First-principles data

* yttrium sulfide (Y2S3) (space group No. 167): r²SCAN, at 300 K with vibrations r2SCAN volume at 300 K including vibrational effects 25.59 Å³/atom; vs experiment: Y2S3 (P21/m): volume 23.57 Å³/atom (293 K, diffraction)
* TcCdB4 (space group Pbam): r²SCAN, at 300 K with vibrations r2SCAN volume at 300 K including vibrational effects 10.16 Å³/atom